r²SCAN run on Tl₄SiS₄ (Cc, No. 9) finished: volume per atom = 28.4 Å3/atom
LDA run on Mg₃BN₃ (P4/mmm, No. 123), (001) in-plane biaxial strain of +3% finished: volume per atom = 11.1 Å3/atom; vs experiment: unstrained Mg3BN3 (P63/mmc): volume 12.46 Å³/atom (diffraction)
r2SCAN+rVV10 run on SnCl₄·2H₂O (Pbcn, No. 60) finished: volume per atom = 16.3 Å3/atom
r²SCAN run on Al₃Pm (P6₃/mmc, No. 194) finished: volume per atom = 20.7 Å3/atom
PET-OMat-S (machine-learned potential) run on InCr₄Mo (F-43m, No. 216) finished: volume per atom = 13.7 Å3/atom
revPBE+D3 run on Ca₄PrO₁₀B₃ (Cm, No. 8) finished: volume per atom = 12.9 Å3/atom; vs experiment: volume 13.05 Å³/atom (296 K, diffraction)
PBEsol run on Fr₂Se₂S (Cmc2₁, No. 36) finished: volume per atom = 37.8 Å3/atom
PET-OMAD-S (machine-learned potential) run on InAg₂BaSe₄ (I-42m, No. 121) finished: volume per atom = 26.4 Å3/atom
r²SCAN run on InGa2Al2 (C2/m) finished: volume per atom = 20.0 Å3/atom
r²SCAN run on SmBiO3 (C2/m) finished: volume per atom = 15.4 Å3/atom
r2SCAN+U run on CuAuVO5 (Cmme) finished: volume per atom = 14.0 Å3/atom
r2SCAN+rVV10 run on Ho₅PbTe₄ (I4/m, No. 87) finished: volume per atom = 28.6 Å3/atom